DFT results

compound, symmetry, case, functional, remark, calculated band gap [eV], experimental value
cubic cadmium(II) selenide, No. 216, -, HSE06 hybrid DFT, -, 1.50, "band gap 1.7 eV (zincblende, 300 K)"
SrHfF6, No. 225, -, r2SCAN meta-GGA, -, 8.05, -
LiCu3SSe, No. 156, -, MS0, -, 0.79, -
(110)-oriented IrPtSi surface, No. 216, 11.9-Å-thick slab, HISS+SOC, -, 0.00, -
CdH10C8O12, P-1, -, r2SCAN+rVV10, -, 3.04, -
Y6Ge2TeS3, No. 12, -, HSE06 hybrid DFT, -, 0.00, -
ordered Sn0.125Si0.375Ge0.5, No. 6, -, HSE06 hybrid DFT, -, 0.86, -
In2CrF5, P-1, -, HSE06 hybrid DFT, -, 1.57, -
hexagonal perovskite Ba5Ta4O15, -, +2% (0001) biaxial strain, r2SCAN meta-GGA, -, 3.49, "unstrained Ba5Ta4O15 (P-3m1): band gap 3.98 eV (powder, UV-vis diffuse reflectance)"
Ba3Lu2O6, No. 139, -, an optimally tuned hybrid with spin-orbit coupling, -, 4.64, -
KHgSbBr6, P312, -, HSE06 hybrid DFT, -, 2.79, -
TiRh4Zn2Ge, P4/mmm, +2% biaxial strain in the (001) plane, WC, -, 0.00, -
K3Sc2AlSe6, No. 12, -, HSE06 hybrid DFT, -, 2.23, -
KAl3Si3O10(OH)2, No. 9, -, r2SCAN meta-GGA, -, 5.58, -
Zr2Co2Au, No. 71, -, AM05, -, 0.00, -
Tl3TmSe3, No. 11, -, HSE06 hybrid DFT, 4f levels left out, 1.17, -
Ba6GeO8, No. 225, -, HSE06 hybrid DFT, -, 2.16, -
ZnAu, No. 123, in the TaAu lattice, HSE06 hybrid DFT, -, 0.00, "unstrained ZnAu (CsCl type, Pm-3m): band gap 0 eV (a metal, no gap)"
MgAl2Se2S2, No. 166, -, evGW0, -, 4.29, -
Na3PO2S2 (sodium phosphorodithioate), No. 61, -, HSE06 hybrid DFT, -, 4.65, -
Na3CoO2, P42/mnm, -, HSE06 hybrid DFT, -, 2.66, -
Sr2STe, P4/mmm, -, HSE06 hybrid DFT, -, 2.75, -
ZrGe0.5Si0.5O4, I41/a, random alloy, HSE06 hybrid DFT, -, 5.88, -
CsCu2AuS2, No. 12, -, HSE06 hybrid DFT, -, 2.31, -
Na6CaI8, Fm-3m, -, HSE06 hybrid DFT, -, 4.88, -
HfVTe4, No. 10, -, r2SCAN+rVV10, -, 0.00, -
CuIrS2, No. 166, -, optB88-vdW, -, 0.90, -
Fe4NiPd2Pt2, C2/m, -, HSE06 hybrid DFT, -, 0.00, -
tetragonal tungsten bronze Sr3Nb5O15, -, -, HSE06 hybrid DFT, -, 0.00, -
Sc2InAlN4, No. 99, -, MN12-SX, -, 1.36, -
ordered Si0.125Ge0.875, No. 115, at 2 GPa, HSE06 hybrid DFT, -, 0.91, -
Fe2Al5, No. 194, -, HSE06 hybrid DFT, -, 0.00, -